Computed values

Crystal, Space group, Case, Method, Remark, Result, expt.
LiNiPa2S5, Cmc2_1, -, r²SCAN, -, states at the Fermi level per eV per atom of its element (Ni 3d) 0.83; states at the Fermi level per eV per atom of its element (Pa 6d) 0.17; states at the Fermi level per eV per atom of its element (Pa 5f) 1.17; states at the Fermi level per eV per atom of its element (S 3p) 0.13, -
Sr2Pd, Pnma, "neutral Pd vacancy (V_Pd), Pd-rich", r²SCAN, -, unrelaxed formation energy 1.89 eV; change of net moment 0.0 μB, -
TiCu6Al, Pmm2, -, GGA-PBEsol, -, lattice constant a 4.264 Å; lattice constant b 5.087 Å; lattice constant c 4.505 Å; density 7.753 g/cm³; mean distance to the nearest neighbour 2.522 Å, -
SrCuInS3, Cmcm, -, r²SCAN, -, energy of formation -1.17 eV/atom, -
ZrAu2, I4/mmm, -, GGA-PBEsol, -, lowest optical phonon at the zone centre (negative if imaginary) 106.4 cm⁻¹, -
C28H28Cu2I2N6S2 (001), P-1, "terminated by 2 H (out of CH2) over a half-occupied layer of H, N, C, C, C, S (out of HS) and CH and, on the other side, terminated by H (out of HS) over C, H, a half-occupied layer of H, C (out of CH2) and NI", r2SCAN+rVV10, -, mean surface energy 0.17 J/m²; filled surface states above valence top 0.32 eV; mean tensile surface stress averaged over directions 0.0 N/m, -
ZrTiW, Imma, -, r²SCAN, -, field gradient Vzz (Zr) 4.78 ×10²¹ V/m²; field gradient's asymmetry (Zr) 0.90; quadrupole coupling size (Zr) 20.4 MHz; highest NQR line (Zr) 5.47 MHz; field gradient Vzz (Ti) -2.78 ×10²¹ V/m²; field gradient's asymmetry (Ti) 0.83, -
La3CoGa2O9, P-3m1, -, HSE, -, calculated least direct gap 4.11 eV; calculated band gap with spin-orbit coupling 4.10 eV, -
K3SiF7, P4/mbm, -, r2SCAN+rVV10, -, shear modulus 20 GPa; Young's modulus 51 GPa, -
RbCl2F, P4/mmm, -, WC, doubtful, hole mass (harmonic mean over directions) 2.314 m_e, -
Co9Cu5, Amm2, -, MEAM (force field), without LO-TO splitting, top optical phonon 263 cm-1, -
CsZnUTe3, Cmcm, -, r2SCAN+rVV10, -, electron density of states mass 0.60 m_e; effective density of conduction states at 300 K 1.2e+19 per cm³; distance to the next conduction band of its spin 0.14 eV; distance to the conduction bottom of the other spin 0.27 eV; hole mass 1.6 m_e; hole density of states mass 2.3 m_e, -
EuDy2S4, Pnma, -, r²SCAN, 4f levels left out, energy above hull 0.0 meV/atom; density 5.99 g/cm³; net moment without the 4f moments of Dy 0.00 μB per formula unit, -
ordered In0.5Al0.5CrO3, R3, -, HSE, -, calculated least direct gap 4.35 eV, -
C4H10ClN, Pnma, -, r2SCAN+rVV10 shifted to the HSE06 gap, -, refractive index at long wavelengths 1.59; electronic permittivity 2.53; refractive index at 589 nm 1.61; birefringence at long wavelengths 0.023; birefringence at 589 nm 0.024; Abbe number 61, -
Tm5As2O10Cl, C2/m, -, r²SCAN, -, distance to the next valence band 0.60 eV, -
CrMoF6, R-3, -, r2SCAN+U, -, largest atomic moment 2.38 μB; magnetisation 0.00 T; lead of parallel spins over the best other order -8 meV per magnetic atom, -
Hf3Pd2Si3, Cmcm, -, r²SCAN, -, resistivity times mean free path along worst axis 30.8 ×10⁻¹⁶ Ω m², -
Rh2PdInB, P4/mmm, -, r²SCAN, -, interband ε2 (0.5 eV) 28; interband ε2 (0.75 eV) 33; interband ε2 (1 eV) 48; interband ε2 (1.25 eV) 39; interband ε2 (1.5 eV) 33; interband ε2 (2 eV) 20, -
ordered SnSe0.5S0.5, C2/m, -, r²SCAN, -, energy of formation -0.40 eV/atom, -
KWCl6, C2/c, -, r2SCAN+U+rVV10, -, mean Bader charge (K) 0.90 e; mean Bader charge (W) 2.38 e; mean Bader charge (Cl) -0.55 e, -
α-ThC2, C2/c, -, r²SCAN, -, reflectance (450 nm) 48 %; reflectance (550 nm) 70 %; reflectance (633 nm) 70 %; reflectance (650 nm) 70 %, -
Fr2TlGaCl6, Fm-3m, -, GGA-PBEsol, -, lowest optical phonon at the zone centre (negative if imaginary) 28.08 cm⁻¹; mean electronic relative permittivity 3.718; long-wavelength refractive index (mean over directions) 1.928; birefringence (extraordinary less ordinary index) 0.000, -
HfCoNiSi3, R3m, +0.5% biaxial strain in the (0001) plane, r²SCAN, -, lattice constant a 3.881 Å; lattice constant c 19.95 Å; density 7.281 g/cm³; mean distance to the nearest neighbour 2.348 Å; shortest distance from Co to its first shell of neighbours 2.331 Å; longest distance from Co to its first shell of neighbours 2.538 Å, -
CaAg2F6 (1-10), P-1, "terminated by F over F, F and CaAg2", r2SCAN+rVV10, -, outer atoms move out from slab middle (F) -0.08 Å, -
Mg2CdZn4O7, Cm, -, HSE12s, -, calculated widest gap near the Fermi level 3.045 eV; calculated gap between filled and empty levels 3.045 eV, -
Sr2Cu3GaGe4, P-4m2, -, r²SCAN, -, calculated band gap 0.00 eV, -
InMnVH6, P312, -, r²SCAN, doubtful: the cell isn't fully relaxed, net moment 0.11 μB/atom, -
Sr2NiZn3Ga4, P-4m2, -, r²SCAN, -, interband ε2 (3 eV) 10; interband ε2 (5 eV) 6.7, -
PtPb, P6_3/mmc, -, GGA-PBEsol, -, volume 21.9 Å³/atom, volume 21.49 Å³/atom (diffraction)
C18H18AuN6NaO2S6, P-1, -, r2SCAN+rVV10, -, energy above hull 202 meV/atom; cohesive energy 4.72 eV/atom; density 2.07 g/cm³; formation energy with spin-orbit coupling -0.126 eV/atom, -
UTiCl6, C2/m, -, r2SCAN+U+rVV10, -, mean electron mass 1.30 m_e, -